{"compound": "CoSi2 (111) [Fm-3m] grown on InVO4 (010) [Cmcm]", "method": "r²SCAN+rVV10", "shortest nearest-neighbour distance across the interface [Å]": 1.70, "interface dipole barrier [eV]": -2.29}
{"compound": "Ba2Pt4AuAs3", "space_group": "P-4m2", "method": "DFT-r2SCAN", "interband part of Im ε(ω) at a photon energy of 0.5 eV": 42, "interband part of Im ε(ω) at a photon energy of 0.75 eV": 30, "interband part of Im ε(ω) at a photon energy of 1 eV": 17, "interband part of Im ε(ω) at a photon energy of 1.25 eV": 14, "interband part of Im ε(ω) at a photon energy of 1.5 eV": 16, "interband part of Im ε(ω) at a photon energy of 2 eV": 16}
{"compound": "InGa2TiBr6", "space_group": "P-1, no. 2", "method": "r²SCAN+U+rVV10 shifted to the HSE06 gap", "refractive index in the long-wavelength limit": 2.65, "optical permittivity ε_opt": 7.00, "real refractive index (589 nm)": 2.88, "birefringence Δn at long wavelengths": 0.532, "birefringence Δn at 589 nm": 0.678, "direct absorption onset at α = 1 μm⁻¹ [eV]": 1.52}
{"compound": "CaSi2O5", "space_group": "P-1, no. 2", "system": "interstitial calcium", "method": "DFT-HSE06", "remark": "further charges may be stable", "double donor level (+1/+2) above Ev [eV]": 4.88, "double donor level (+1/+2) below Ec [eV]": 2.06, "donor level (0/+1) above Ev [eV]": 4.98, "donor level (0/+1) below Ec [eV]": 1.96}
{"compound": "SrMoO4", "space_group": "Cmcm, no. 63", "system": "p-type carriers", "method": "HSE06 + SOC", "thermoelectric power at 600 K and a carrier density of 1e+18 cm⁻³ [μV/K]": 814, "thermoelectric power at 600 K and a carrier density of 1e+19 cm⁻³ [μV/K]": 616, "thermoelectric power at 600 K and a carrier density of 1e+20 cm⁻³ [μV/K]": 418, "thermoelectric power at 600 K and a carrier density of 1e+21 cm⁻³ [μV/K]": 229}
{"compound": "BaSrPdAu", "space_group": "Amm2", "method": "DFT-r2SCAN", "lightness in the CIE L*a*b* color space": 72, "a* coordinate in CIELAB color space": 5, "CIE b*": -3, "chroma C*": 6}
{"compound": "KTl2SbI6", "space_group": "R3, no. 146", "method": "r²SCAN+rVV10", "average K Bader charge [e]": 0.82, "average Tl Bader charge [e]": 0.62, "average Sb Bader charge [e]": 1.10, "average I Bader charge [e]": -0.53}
{"compound": "Ti2Ge", "space_group": "I4/mcm, no. 140", "method": "DFT-r2SCAN", "reflectivity (450 nm) [%]": 48, "reflectivity (550 nm) [%]": 53, "reflectivity (633 nm) [%]": 54, "reflectivity (650 nm) [%]": 54}
{"compound": "AgMgNiF6", "space_group": "C2/c, no. 15", "method": "r²SCAN+U", "formation enthalpy [eV/atom]": -2.5}
{"compound": "C12H10N10Zn", "space_group": "P-1", "method": "DFT-HSE06", "computed minimum direct band gap [eV]": 4.36, "computed band gap including spin-orbit coupling [eV]": 4.32}
{"compound": "KHgSbSe3", "space_group": "P21/m", "system": "121Sb Mössbauer spectrum", "method": "r²SCAN+rVV10", "δ(Sb) relative to InSb [mm/s]": -7.10, "Sb quadrupole coupling constant [mm/s]": 6.78, "electric field gradient Vzz at Sb [×10²¹ V/m²]": -15.5, "Sb-site field-gradient asymmetry parameter": 0.01}
{"compound": "MgZn3GaAsSe4", "space_group": "R3m", "system": "start: r²SCAN, carriers: electrons", "method": "G0W0@r²SCAN, with spin-orbit coupling where it matters, at 300 K", "m*_DOS (electrons, G0W0) [m₀]": 0.12}
{"compound": "Hf3ZrSi2Te2", "space_group": "P3m1", "method": "DFT-PBEsol", "D(E) averaged from about 0.2 eV below to about 0.2 eV above EF [states/eV per atom]": 0.246, "Hill shear modulus [GPa]": 60.65, "modulus of elasticity (Hill average) [GPa]": 154.1, "elastic stiffness constant C11 [GPa]": 159.1, "elastic stiffness constant C12 [GPa]": 80.88, "elastic stiffness constant C13 [GPa]": 87.67}
{"compound": "Th (111) [Fm-3m] grown on Mg (0001) [P63/mmc]", "method": "r²SCAN+rVV10", "ideal work of separation [J/m2]": 1.59, "shortest nearest-neighbour distance across the interface [Å]": 3.23, "contact potential difference (CPD) [eV]": -0.290}
{"compound": "Ca2AtBr3", "space_group": "R-3m", "method": "r²SCAN+rVV10", "energy above the convex hull [meV atom⁻¹]": 10, "crystallographic density Dx [g/cm^3]": 4.11, "formation enthalpy with spin-orbit coupling [eV/atom]": -2.067}
{"compound": "MgGa2Se2Te2", "space_group": "P1, no. 1", "method": "MACE-MPA-0 (machine-learned potential)", "formation enthalpy [eV/atom]": -0.7}
{"compound": "LaBi3Ni4O12", "space_group": "P1, no. 1", "method": "r²SCAN+U", "energy above the convex hull [meV atom⁻¹]": 36, "crystallographic density Dx [g/cm^3]": 8.38, "formation enthalpy with spin-orbit coupling [eV/atom]": -1.429}
{"compound": "In0.3125Al0.6875As0.3125P0.375Sb0.3125/InP on InP(001)", "method": "HSE06 + SOC", "ΔEv (In0.3125Al0.6875As0.3125P0.375Sb0.3125 relative to InP) [eV]": 0.328, "computed band gap Eg of In0.3125Al0.6875As0.3125P0.375Sb0.3125 [eV]": 1.588, "computed band gap Eg of InP [eV]": 1.384}
{"compound": "Zr3FeRh2", "space_group": "P4/mmm", "method": "DFT-r2SCAN", "volume [Å3/atom]": 17}
{"compound": "Heusler MgPd2Sb", "method": "DFT-r2SCAN", "Tc (μ* = 0.10) [K]": 3.4, "Tc (μ* = 0.16) [K]": 2.0}
{"compound": "Cs2LiPuI6", "space_group": "C2/m, no. 12", "method": "DFT-HSE06", "computed minimum direct band gap [eV]": 3.12}
{"compound": "C2N2S3", "space_group": "Pnma, no. 62", "method": "HSE06+D3", "cell parameter a [Å]": 9.872, "unit-cell edge length b [Å]": 12.90, "c-axis lattice parameter [Å]": 4.499, "crystallographic density Dx [g/cm^3]": 1.718, "average nearest-neighbor distance ⟨dNN⟩ [Å]": 1.435, "distance from sulfur to the closest atom in its first coordination shell [Å]": 1.678, "experiment": "a = 10.06, b = 12.715, c = 4.24 Å (diffraction, on the paper's own axes)"}
{"compound": "C26H36N2O12Zn3", "space_group": "P-1", "method": "r²SCAN+rVV10", "formation enthalpy [eV/atom]": -0.5}
{"compound": "epsilon-TaN", "space_group": "P-62m, no. 189", "method": "DFT-r2SCAN", "formation enthalpy [eV/atom]": -1.4, "experiment": "TaN (phase not stated): formation enthalpy -252.3 kJ/mol (298 K)"}